Computed values

| Formula | Symmetry | Case | Method | Result | experiment |
|---|---|---|---|---|---|
| manganotapiolite (MnTa2O6) | - | - | r²SCAN+U | volumetric mass density 8.00 g/cm³ | MnTa2O6 (tantalite, Pbcn): density 8.1 g/cm³ |
| HfN | R-3m, rhombohedral | - | r²SCAN | volume per atom 11.6 Å^3/atom | HfN (Fm-3m): volume 11.53 Å³/atom (diffraction) |
| rock-salt RbF | Fm-3m | - | GW (G0W0@PBE) | computed Eg^dir 9.114 eV | band gap 10.3 eV (rock salt, mostly low-temperature values) |
| NaMg4AlP4 | C2/m, monoclinic | non-spin-polarized | r²SCAN | ΔHf -0.77 eV atom⁻¹ | - |